First-principles data

Calculations on gamma-nitrogen (N) with LDA yield a computed minimum direct energy gap of 6.572 eV. Measurements on N2 (Pa-3) find an optical gap of 8.5 eV (film, 6 K, VUV absorption).
With HSE06, we obtain for In2Al2P3As (Amm2) a computed minimum direct energy gap of 2.212 eV.
Calculations on TaLi3S3Te (No. 160) with r2SCAN yield a computed minimum direct energy gap of 3.162 eV.
With PBEsol, we obtain for rhombohedral KO3I a computed minimum direct energy gap of 2.112 eV. Experiment gives KO3I (P1) an optical gap of 4.02 eV (single crystal, 298 K, optical absorption edge).
Calculations on AlCa3O4F (No. 140) with HSE06 yield a computed minimum direct energy gap of 6.840 eV.
With HSE06, we obtain for TiSiO4 (No. 47) (under biaxial strain of -3% in the (001) plane) a computed minimum direct energy gap of 2.901 eV.
With HSE06, we obtain for Ge5Si (No. 156) a computed minimum direct energy gap of 1.129 eV.
Calculations on Ag2MgSiSe4 (No. 121) (+3% uniaxial deformation along [001], cell otherwise fixed) with PBEsol yield a computed minimum direct energy gap of 0.644 eV.
Calculations on chalcopyrite BeSiN2 (ε_biax = +2% in the (110) plane, all other strains zero) with r²SCANh yield a computed minimum direct energy gap of 4.932 eV.
With rMS-RPBEl, we obtain for Au3CsSe2 (No. 164) (keeping the CsAu3Te2 lattice) a computed minimum direct energy gap of 3.257 eV.
Calculations on a (1 1 0)-oriented surface of La2Si2O7 (No. 12) (film thickness 5.7 Å) with HISS yield a computed minimum direct energy gap of 5.707 eV.
Calculations on SrNiSeO6 (P312) with PBEsol yield a computed minimum direct energy gap of 1.104 eV.